{"formula": "LaLuO4Sr", "sg": "#26", "xc": "r2SCAN+rVV10", "net spin moment [μB per atom]": 0.00}
{"formula": "Co2Fe5NiPt2", "sg": "#123", "xc": "PBEsol", "net spin moment [μB per atom]": 1.82}
{"formula": "strontium indium sulfide", "sg": "#166", "xc": "HSE06", "net spin moment [μB per atom]": 0.00}
{"formula": "BaAu2Be2", "sg": "I4/mmm", "xc": "PBE", "net spin moment [μB per atom]": 0.00}
{"formula": "manganese pyrovanadate", "sg": "#43", "xc": "r2SCAN", "net spin moment [μB per atom]": 0.00}
{"formula": "CoNa4O4", "sg": "#63", "xc": "r2SCAN+U", "net spin moment [μB per atom]": 0.00}
{"formula": "GaNi5PdTe2", "sg": "#107", "xc": "r2SCAN", "remark": "the magnetic order is undecided", "net spin moment [μB per atom]": 0.01}
{"formula": "thallium(I) molybdate", "sg": "#5", "xc": "r2SCAN", "net spin moment [μB per atom]": 0.00}
{"formula": "Br6K2Tc", "sg": "#225", "xc": "r2SCAN", "net spin moment [μB per atom]": 0.00}
{"formula": "MnO7SrV2", "sg": "#4", "xc": "PBE+U", "net spin moment [μB per atom]": 0.46}
{"formula": "K2BaOsO6", "sg": "R-3", "xc": "r2SCAN", "net spin moment [μB per atom]": 0.00}
{"formula": "Ca2MnO8Ti2", "sg": "#12", "case": "biaxially strained by +2% in the (001) plane, cell otherwise fixed", "xc": "r2SCANh", "net spin moment [μB per atom]": 0.23}
{"formula": "EuLu2O4", "sg": "Cmcm", "experiment": "EuLu2O4 (Pnma): saturation moment per atom = 1 μB (powder, in a saturating field, 1.8 K, SQUID magnetization to 5 T)", "xc": "r2SCAN", "net spin moment [μB per atom]": 0.00}
{"formula": "Y3Ni3Al3H", "sg": "P-6", "xc": "r2SCAN", "net spin moment [μB per atom]": 0.00}
{"formula": "CrO6Pb2Ta", "sg": "#225", "xc": "r2SCAN", "net spin moment [μB per atom]": 0.00}
{"formula": "double perovskite Ba2MgO6U", "xc": "r2SCAN", "net spin moment [μB per atom]": 0.00}
{"formula": "LuPt", "sg": "#62", "xc": "r2SCAN", "net spin moment [μB per atom]": 0.00}
{"formula": "LiCuGa", "sg": "P63/mmc", "xc": "PBEsol", "net spin moment [μB per atom]": 0.00}
{"formula": "Fe2O6SbV", "sg": "#1", "xc": "r2SCAN+U", "net spin moment [μB per atom]": 0.60}
{"formula": "Ag3TaTe4", "sg": "#215", "xc": "HSE06", "net spin moment [μB per atom]": 0.00}
{"formula": "LaCuP2", "sg": "I4/mmm", "xc": "r2SCAN+rVV10", "net spin moment [μB per atom]": 0.00}
{"formula": "HgCoF8", "sg": "C2/m", "xc": "r2SCAN+U", "net spin moment [μB per atom]": 0.30}
{"formula": "AgTi2Zn", "sg": "#123", "xc": "optB86b-vdW", "net spin moment [μB per atom]": 0.00}
{"formula": "double perovskite CaO6Sr2U", "xc": "r2SCAN", "net spin moment [μB per atom]": 0.00}